Simulation summary

Task: estimate the DFT-r2SCAN result for Ga3AlO6 (space group R-3).
Answer: E_above_hull 21 meV atom⁻¹, cohesion energy 5.29 eV atom⁻¹ and crystal density 5.90 g/cm3

Task: estimate the r2SCAN+rVV10 with HSE06 band edges result for Cmcm YSi(001) on P6322 SrTa4O11(11-20) (remark: this method failed a lab check: a barrier's change between two metals on one substrate).
Answer: Schottky barrier to the conduction band 0.725 eV and Schottky barrier to the valence band 4.19 eV

Q: What does r2SCAN with HSE06 band edges give for Ca on Zr's site in CaZrV2O8 (space group I-4m2) (remark: further charges may be stable)?
A: The spectral width of the emission at T = 300 K (e⁻ capture, initial q = -1) is 0.56 eV.

Q: What does DFT-r2SCAN give for Ba4YBi2SbO12 (space group P4/mmm)?
A: The crystal density is 7.18 g/cm3, the decomposition energy (negative if stable) is 23 meV atom⁻¹ and the cohesion energy is 5.12 eV atom⁻¹.

Task: estimate the DFT-r2SCAN result for La3Fe4Al2 (space group C2/m).
Answer: electric field gradient V_zz at Al 2.97 ×10²¹ V/m², (V_xx − V_yy)/V_zz at the Al site 0.48, absolute value of the nuclear quadrupole coupling constant of aluminum 10.5 MHz and highest nuclear quadrupole resonance frequency of aluminum 3.03 MHz

Task: estimate the DFT (LDA) result for AuGa2 (space group Fm-3m).
Answer: B_0 98 GPa

Q: What does DFT-PBEsol give for Mg3Cd3Se2Te4 (space group P3m1)?
A: The minimum optical phonon frequency ω_min at the Γ point (imaginary modes negative) is 23.25 cm^-1.

Task: estimate the HSEsol result for the (101) surface of Y4ScAg5 (space group P4/mmm) (10.3 Å film).
Answer: theoretical band gap E_g 0.00 eV

Q: What does DFT-r2SCAN give for the (110) surface of Nb4CuSi (space group P4/mcc) (ending in Nb over CuSi)?
A: The E_vac − E_F is 3.80 eV.

Q: What does r2SCAN+U give for Li3Co3CrO8 (space group C2/m)?
A: The effective mass of electrons is 5.10 m_e.

Task: estimate the BEEF-vdW result for TiMoIr2Co4 (space group Cmmm).
Answer: mean density of states in a window of roughly ±0.2 eV centred on E_F 0.750 states/eV per atom

Task: estimate the DFT-r2SCAN result for spinel magnesium gallium oxide (space group Fd-3m).
Answer: bulk/shear modulus ratio 2.18, longitudinal wave velocity 7.58 km/s, shear wave velocity 4.04 km/s, Debye velocity 4.52 km/s, Debye characteristic temperature 617 K and theoretical minimum κ_L 1.8 W/mK

Q: What does r2SCAN+rVV10 give for (H3O)BF4 (space group P-1)?
A: The volume per atom is 8.6 Å³ per atom.
Experimentally, it has a volume of 9.84 Å³/atom (diffraction).

Task: estimate the r2SCAN+rVV10 result for TiS5 (space group Cmcm) (remark: may be too low, without LO-TO splitting).
Answer: high-frequency edge of the phonon DOS 557 cm^-1

Q: What does r2SCAN+rVV10 give for (NH4)2ZnF4 (space group P21/c)?
A: The d_NN(N–H) is 1.03 angstrom, the d_NN(H–F) is 1.73 angstrom and the d_NN(Zn–F) is 2.02 angstrom.

Task: estimate the r2SCAN+SOC result for Ag2HgGeTe2Se2 (space group Fmm2) (remark: The undoped crystal's own electrons and holes change the coefficient by 10 μV/K or more up to 10¹⁹ per cm³ at 300 K, up to 10²⁰ at 600 K and up to 10²⁰ at 900 K, and the second set's often at heavier doping and lower temperature too. Those values, of which some even have their sign reversed, hang on the overlap, and on giving electrons and holes the same relaxation time. r2SCAN can close a real gap. HSE06 gives these bands a gap of 0.20 eV).
Answer: Seebeck coefficient S (undoped, DOS scattering, 300 K) -66 μV/K, Seebeck coefficient S (undoped, DOS scattering, 600 K) -86 μV/K and Seebeck coefficient S (undoped, DOS scattering, 900 K) -81 μV/K

Task: estimate the DFT-HSE06 result for Na3TeF (space group Pm-3m).
Answer: theoretical smallest valence-to-conduction band separation at the same k-point 3.49 eV, theoretical band gap with SOC 3.15 eV and theoretical direct gap E_g,dir with spin-orbit coupling included 3.25 eV

Task: estimate the DFT-r2SCAN result for Mg6Pd2Sn (space group Immm).
Answer: orbital-resolved DOS at E_F for Pd 4d (eV⁻¹ per Pd atom) 0.12, orbital-resolved DOS at E_F for Sn 5s (eV⁻¹ per Sn atom) 0.059 and orbital-resolved DOS at E_F for Sn 5p (eV⁻¹ per Sn atom) 0.52

Q: What does r2SCAN+rVV10 give for MgMoPoO6 (space group P21212)?
A: The theoretical smallest valence-to-conduction band separation at the same k-point is 3.38 eV and the theoretical band gap with SOC is 3.12 eV.

Q: What does Meep, on r2SCAN give for LaAg2Si2 (space group I4/mmm)?
A: The WGP ER (λ = 248 nm) is 29.4 dB and the wire grid polarizer transmission (248 nm) is 45 %.

Q: What does r2SCAN+rVV10 with HSE06 band edges give for Pnma BiF3(101) on R-3c Ba3W2O9(11-23)?
A: The valence band step from the substrate to the film is -1.02 eV.

Q: What does r2SCAN with HSE06 band edges give for vanadium replacing Mg in MgCd2S3 (space group Imm2)?
A: The no-phonon line energy for hole trapping by the defect in charge state 0 is 2.11 eV, the relaxation energy for hole capture in charge state 0 is 0.51 eV, the average vibrational quantum for hole capture by a center of charge 0 is 34 meV, the Huang–Rhys factor S (lower bound, hole capture, q = 0) is 15.1, the classical activation barrier to radiationless hole capture at a centre of charge 0 is 1.27 eV and the luminescence peak if a centre of charge 0 captures a hole radiatively is 1.60 eV.

Q: What does DFT-r2SCAN give for L-LiTa3O8?
A: The ion-clamped dielectric constant is 4.69, the vibrational part of the static dielectric constant is 22.9, the refr. index is 2.17, the birefringence magnitude is 0.070, the normal-incidence reflectivity from ε_∞ is 0.136 and the electronic part of the polarisability (α_el) is 18.1 Å³ per formula unit.

Q: What does DFT-r2SCAN give for La2Ru12P7 (space group P-6)?
A: The real relative permittivity (n² − k²) at 633 nm is 7.6 and the imaginary dielectric function ε_2(633 nm) is 24.